Simulation summary

Formula & Space group & Case & Method & Remark & Result & lab value \\
\hline
CsSb$_2$Tl$_4$ & Cmmm & - & r2SCAN+rVV10 & - & average atomic basin volume of cesium from Bader analysis 37.0 Å³; average atomic basin volume of thallium from Bader analysis 32.4 Å³; average atomic basin volume of antimony from Bader analysis 38.6 Å³ & - \\
Ba$_2$GaSe$_4$ & P2$_1$/c & based on the r²SCAN-rVV10 crystal structure & G0W0 and the Bethe-Salpeter equation, for the lowest exciton, which may be dark or indirect & - & theoretical optical bandgap 2.01 eV & band gap = 1.63 eV (UV/vis/NIR diffuse reflectance) \\
PdSbTi & F$\bar{4}$3m & double counting: fixed, bands: pbesol, kelvin: 600 & PBEsol+DMFT at 600 K with a fixed double counting, paramagnetic & - & band gap of the paramagnetic state from DMFT 0.0 eV; ratio of the DMFT effective mass to the band mass 1.53; coefficient of the T-linear electronic heat capacity per formula unit in DMFT 18.3 mJ/(mol K²); largest screened local moment along one axis from paramagnetic DMFT 0.67 Bohr magnetons; largest DMFT instantaneous local moment m$_{inst}$ along the spin quantisation axis 1.73 Bohr magnetons & - \\
cubic hafnium dodecaboride (111)/orthorhombic molybdenum trioxide (100) & - & - & r2SCAN+rVV10 & - & minimum atom–atom distance between film and substrate 1.37 Å; interface dipole potential step ΔV -1.30 eV & - \\
ordered Hf$_2$In$_{0.5}$Ga$_{0.5}$ & C2/m & - & r2SCAN & doubtful: it relaxed to a cell whose proportions differ from the given one's by over 8% & ΔH$_f$ -0.28 eV per atom & - \\
rhombohedral BaO$_3$Ti & R3m & - & HSE06 & - & theoretical E$_{gap}$ 3.96 eV & BaO3Ti (perovskite, P4mm): band gap = 3.3 eV (approximate) \\
Bi$_2$O$_5$Sr$_2$ & Pnma & - & r2SCAN & - & K$_0$ 50 GPa & - \\
(010)-oriented BaCoO$_7$P$_2$ surface & P$\bar{1}$ & O-terminated, with O and O beneath & r2SCAN+U & - & Co magnetic moment (topmost sites, within atomic spheres) 2.59 Bohr magnetons & - \\